Mn2Ga5 in P4/mbm; PBEsol+DMFT at 600 K with a fixed double counting; magnetic-ion contribution to the states at the poorer edge of the DMFT gap (0 if there is no gap or a wide band sets it): 0.00 %
hexagonal SnSSe in #186, under biaxial strain of +1% in the (0001) plane; r2SCAN+D3(BJ); lowest zone-center optical phonon frequency (negative if imaginary): 23.81 cm-1
cubic YPo in #225; r2SCAN+rVV10; free-carrier plasma frequency: 5.40 eV; RMS Fermi velocity: 7.13 ×10⁵ m/s; bulk resistivity × electron mean free path: 12.8 ×10⁻¹⁶ Ω m²
trigonal Ag2ScAlO4 in #164; r²SCAN; Pugh ratio (K/G): 3.28; longitudinal sound velocity: 5.99 km/s; transverse elastic wave velocity v_t: 2.79 km/s; Debye velocity: 3.14 km/s; T_D: 404 K; κ_L,min: 1.2 W m⁻¹ K⁻¹
monoclinic ZnGeAsP in #9; HSE06 with spin–orbit coupling; thermopower of the undoped material at 900 K assuming DOS-proportional scattering: -31 uV/K
tetragonal La5AgSe8 in #82; r2SCAN+rVV10; in-plane (ab) hole effective mass: 0.93 mₑ; c-axis hole effective mass: 27 mₑ
CeAcPa2O8 in I-4m2; r²SCAN; N_v at 300 K: 1e+21 cm⁻³; separation of the two highest valence bands in the VBM spin channel: 2.97 eV
rhombohedral ScCrS3 in #148, temp. 600 K; r²SCAN; grain-interior phonon thermal conductivity parallel to a at 100 nm grain size: 3.1 W m⁻¹ K⁻¹; lattice contribution to the thermal conductivity along b within one grain of size 100 nm: 3.1 W m⁻¹ K⁻¹; grain-interior phonon thermal conductivity parallel to c at 100 nm grain size: 3.8 W m⁻¹ K⁻¹
delafossite PdCoO2 in R-3m, +1.2% shear strain between [11-20] and [1-100]; GGA-PBEsol; N(E) within ~0.2 eV of E_F: 0.190 states/eV per atom; ⟨v_F⟩: 4.485 10⁵ m/s; polarization-averaged intraband plasma energy: 3.562 eV; ρ × λ (directional average): 22.56 10⁻¹⁶ Ω m²; total energy per atom referenced to zero strain: 0.397 meV/atom; shear stress: 1.098 GPa [measured: unstrained PdCoO2 (R-3m): plasma energy = 4.13 eV (in the basal plane, Drude-Lorentz fit to infrared conductivity)]
orthorhombic MnBr2Cl in #52; r2SCAN+U+rVV10; cell volume per atom: 25.4 Å³/atom
monoclinic Sr2InPaO6(010) surface in #14; r²SCAN; γ_surf: 1.19 J m⁻²
NbCo2Cu in I4/mmm; MACE-MPA-0 (machine-learned potential); G_Hill: 79.70 GPa; isotropic Young's modulus in the Voigt–Reuss–Hill (VRH) scheme: 211.4 GPa; C11: 272.1 GPa; C12: 137.1 GPa; C13: 190.1 GPa; C33: 253.9 GPa